Calculated properties

Within GW (G0W0@r²SCAN), Ga$_4$Al$_2$P$_3$As$_3$ (P$\bar{4}$m2) is found to have a calculated minimum direct band gap of 2.183 eV.

Within an optimally tuned hybrid with spin-orbit coupling, AgAsO3 (R-3) is found to have a calculated band gap of 3.6 eV.

the filled Re3B-type V$_3$PN(001) surface (top layer VP, then V) was studied in r2SCAN meta-GGA, where its workfunction equals 4.0 eV.

ErPdHg (P$\bar{6}$2m) was studied in r2SCAN meta-GGA, where its r2SCAN electron-phonon resistivity at 300 K in the lowest-resistivity direction equals 44.52 micro-ohm cm, its maximum-to-minimum directional resistivity ratio from the r²SCAN functional equals 1.10, its phonon contribution to the resistivity at 77 K (Ziman formula, r2SCAN meta-GGA) equals 10.45 micro-ohm cm, its temperature coefficient of the phonon-limited resistivity at 300 K in r2SCAN equals 0.341 % per K, its Drude scattering time τ at 300 K equals 7.3 fs and its intraband plasma energy at the r2SCAN level equals 3.76 eV.

InTiSe$_2$ (R3m) was studied in r2SCAN meta-GGA, where its occupied Se 4p band centre relative to E$_F$ equals -3.62 eV.

B3 AlP (+1.5% shear, axes [110] and [001]) was studied in r2SCAN meta-GGA, where its calculated minimum direct band gap equals 3.825 eV. In experiments on unstrained AlP (F-43m), the smallest direct gap is 3.62 eV (experimental value from Madelung's handbook).

Within r²SCAN with HSE06 band edges, a Sn substitutional on In in InAlP$_2$ (I$\bar{4}$2d) (in the growth limit that most favours this defect) (remark: further charges may be stable) is found to have a formation energy (E$_F$ = E$_g$/2) of 0.16 eV.

Cs$_3$Sc$_2$NpTe$_6$ (C2/m) was studied in r²SCAN+rVV10, where its nearest-neighbour bond length d(Sc–Te) equals 2.98 Å, its nearest-neighbour bond length d(Np–Te) equals 3.14 Å and its nearest-neighbour bond length d(Cs–Te) equals 3.69 Å.